Reported measurements

PbI2 (hexagonal, P-3m1, Z = 1, powder, 298 K, X-ray diffraction) by measurement -> cell volume V 125.5 Å³
TiFe2Sn (Fm-3m, Z = 4, diffraction) by measurement -> cell volume V 224.1 Å³
UIN (P4/nmm, 6 atoms per cell, diffraction) by measurement -> cell volume V 146.6 Å³
MgO (B1, Fm-3m, Z = 4) by measurement -> cell volume V 74.51 Å³
Ba3MnTa2O9 (perovskite, P-3m1, 15 atoms per cell, ceramic) by measurement -> cell volume V 209.5 Å³
C6H11NOS (P-1, 40 atoms per cell, 173 K, diffraction) by measurement -> cell volume V 358.2 Å³
Co23B6 (Fm-3m, 116 atoms per cell, single crystal, single-crystal X-ray diffraction) by measurement -> cell volume V 1145 Å³
K2SiF6 (Fm-3m, 36 atoms per cell, diffraction) by measurement -> cell volume V 520.9 Å³